| compound | unit cell volume [Å³], lab-measured |
|---|---|
| LiF (cubic, Fm-3m, 8 atoms per cell, 298 K) | 65 |
| Li3AlN2 (cubic, Ia-3, Z = 16) | 847 |
| TiCo2O4 (inverse spinel, Fd-3m, 56 atoms per cell) | 607 |
| C (graphite, P63/mmc, 4 atoms per cell) | 35 |
| Pu5Os3 (W5Si3 type, I4/mcm, 32 atoms per cell, X-ray diffraction) | 671 |
| Rb2NaInF6 (cubic elpasolite, Fm-3m, Z = 4) | 653 |
| GdCu5 (P6/mmm, 6 atoms per cell, diffraction) | 90 |
| BeCr2O4 (olivine-type orthorhombic, Pnma, Z = 4, 295 K, Pbnm setting, synchrotron X-ray powder diffraction) | 253 |
| ErAs (Fm-3m, Z = 4, diffraction) | 188 |
| Rb2HgB9Se9 (P-1, Z = 2, diffraction) | 983 |
| Ba5Si3 (P4/ncc, Z = 4, diffraction) | 1180 |
| C9H7FO4 (P-1, Z = 2, 296 K, diffraction) | 443 |
| Ba3Pb5 (Cmcm, 32 atoms per cell) | 1150 |
| La3(B3Ru4)2 (Fmmm, 68 atoms per cell, single crystal, 295 K, single-crystal X-ray diffraction) | 957 |
| CaAl2O4 (Pnma, Z = 4, powder, X-ray diffraction) | 264 |
| Ti4AlN3 (413 MAX phase, P63/mmc, 16 atoms per cell) | 181 |